{"formula": "AgInI2", "sg": "C2/m", "xc": "r2SCAN+rVV10", "V/N [Å3/atom]": 37}
{"formula": "LaNiSb", "sg": "P63/mmc, no. 194", "xc": "rMS-RPBEl", "V/N [Å3/atom]": 24}
{"formula": "Ta3SiBi2", "sg": "Cm, no. 8", "xc": "r2SCAN+rVV10", "V/N [Å3/atom]": 23}
{"formula": "MnFe", "sg": "C2/m", "xc": "r²SCAN", "V/N [Å3/atom]": 13}
{"formula": "Cd0.5Fe0.5Pt", "sg": "P4/mmm, no. 123", "case": "randomly substituted solid solution", "xc": "r²SCAN", "V/N [Å3/atom]": 16}
{"formula": "ZrTi2Pt3Si3", "sg": "P3m1", "case": "+1% biaxial strain in the (0001) plane", "xc": "GGA-PBEsol", "V/N [Å3/atom]": 18}
{"formula": "SRO", "sg": "P21/m, no. 11", "experimental value": "SrRuO3 (Pnma): volume 12.08 Å³/atom (diffraction)", "xc": "r²SCAN", "V/N [Å3/atom]": 13}
{"formula": "Ag7Ni2", "sg": "Fmmm, no. 69", "xc": "GGA-PBEsol", "V/N [Å3/atom]": 15}
{"formula": "PdGe2", "sg": "Pnnm, no. 58", "xc": "HSE12s", "V/N [Å3/atom]": 17}
{"formula": "Mg2Cd3ZnO6", "sg": "C2", "xc": "GGA-PBEsol", "V/N [Å3/atom]": 17}
{"formula": "NaAc2US6", "sg": "R3, no. 146", "xc": "r2SCAN+rVV10", "V/N [Å3/atom]": 27}
{"formula": "Na3HF2", "sg": "P-3m1", "xc": "r2SCAN+rVV10", "V/N [Å3/atom]": 12}